Q: What does DFT (r2SCAN) give for ZrTa4Nb in P-3m1?
A: The volume is 18.7 Å³/atom.

Task: estimate the DFT (r2SCAN) result for AlInGaBAs4 in Pm.
Answer: volume 21.6 Å³/atom

Q: What does r²SCAN+rVV10 give for NaTl3Th2Te6 in C2/m?
A: The volume is 36.1 Å³/atom.

Task: estimate the r²SCAN+rVV10 result for RbSrNpCl6 in P-31c.
Answer: volume 34.7 Å³/atom

Q: What does mBEEF give for Y2Zr2Ir4AlGa in C222?
A: The volume is 19.5 Å³/atom.

Task: estimate the DFT (r2SCAN) result for Ca2IrAgN in P4/mmm.
Answer: volume 19.2 Å³/atom

Q: What does DFT (r2SCAN) give for Bi3Mn3O11 in Pn-3?
A: The volume is 11.1 Å³/atom.

Q: What does r²SCAN+rVV10 give for PuBrCl2 in Cc?
A: The volume is 32.5 Å³/atom.

Q: What does DFT-PBEsol give for Ga3Al2NSb4 in R3m?
A: The volume is 25.4 Å³/atom.

Measurements on CsTaB2O6 (Pmn21) find a volume of 14.41 Å³/atom (diffraction).
Task: estimate the DFT (r2SCAN) result for CsTaB2O6 in Pmn21.
Answer: volume 14.6 Å³/atom

Task: estimate the DFT (r2SCAN) result for Hf3PtCu2Zn3 in P-62m.
Answer: volume 16.2 Å³/atom

Q: What does r²SCAN+rVV10 give for HgGaCl in P-1?
A: The volume is 27.0 Å³/atom.

Q: What does DFT (r2SCAN) give for MgNi4As2 in P4_2/mnm?
A: The volume is 13.3 Å³/atom.

Task: estimate the PET-OMAD-S (machine-learned potential) result for Y2Pd3ZnSi4 in P-4m2 (+2% (001) biaxial strain).
Answer: volume 17.0 Å³/atom

Task: estimate the SevenNet-l3i5 (machine-learned potential) result for Mn6SiGeC2 in I-42m (+1% (001) biaxial strain).
Answer: volume 11.2 Å³/atom

Q: What does PET-OMat-S+D3(BJ) (machine-learned potential) give for PbBeZn2Se4 in P3m1?
A: The volume is 23.9 Å³/atom.

Task: estimate the DFT (r2SCAN) result for Ti3C in P42/mnm.
Answer: volume 14.5 Å³/atom

Q: What does r²SCAN+rVV10 give for Fr4Sb2S5 in Cm?
A: The volume is 40.4 Å³/atom.

Q: What does PET-OMat-S (machine-learned potential) give for La2AuAg3 in Pmm2 (at a pressure of 3 GPa)?
A: The volume is 23.5 Å³/atom.

Q: What does HISS give for SrCuO2 in Cmcm ([010] axis strained uniaxially by -1%)?
A: The volume is 13.7 Å³/atom.

Q: What does PET-OMat-S (machine-learned potential) give for InGaAl4P2Sb4 in Cm?
A: The volume is 27.7 Å³/atom.

When SiO2 (P3221) is measured, the volume is 12.54 Å³/atom (diffraction).
Q: What does DFT (r2SCAN) give for SiO2 in Imma?
A: The volume is 19.9 Å³/atom.

Q: What does DFT (r2SCAN) give for YInGe2O7 in C2?
A: The volume is 13.4 Å³/atom.

Q: What does r²SCAN+rVV10 give for Ba2Bi in P4/nmm?
A: The volume is 44.2 Å³/atom.

Task: estimate the DFT (r2SCAN) result for Ba2ZrTiO6 in P4mm (SL with (m, n) = (1, 1)).
Answer: volume 14.0 Å³/atom

Q: What does r²SCAN+U give for W2(HPO4)3(PO4) in P1?
A: The volume is 11.5 Å³/atom.

Experimentally, SrMn(SeO3)2 (P21/c) has a volume of 15.74 Å³/atom (298 K, diffraction).
Task: estimate the r²SCAN+U result for SrMn(SeO3)2 in P2_1/c.
Answer: volume 15.9 Å³/atom

Q: What does r²SCAN+D3(BJ) give for W3ZrS6Te2 in Imm2 ([001] axis strained uniaxially by +2%)?
A: The volume is 21.2 Å³/atom.

Q: What does DFT-PBEsol give for Hf8NiCu3 in P4/mmm?
A: The volume is 17.8 Å³/atom.

Task: estimate the MACE-MPA-0 (machine-learned potential) result for Ag2HgSiSe4 in Pmn2_1.
Answer: volume 26.9 Å³/atom

Experiment gives In2S3 (R-3c) a volume of 21.83 Å³/atom (diffraction).
Task: estimate the DFT (r2SCAN) result for In2S3 (diindium trisulfide) in C2/m.
Answer: volume 23.2 Å³/atom

Q: What does hybrid DFT (HSE06) give for MnTlAl2 in I4/mmm (remark: not the ground state)?
A: The volume is 19.2 Å³/atom.